| composition | magnetic order, measured |
|---|---|
| Eu2CuO4 (I4/mmm, of the Cu moments, in a non-collinear pattern, for Cu) | antiferromagnetic |
| GdAu (Pm-3m) | antiferromagnetic |
| PuRh2 (Fd-3m, down to 2 K, by magnetic susceptibility) | none |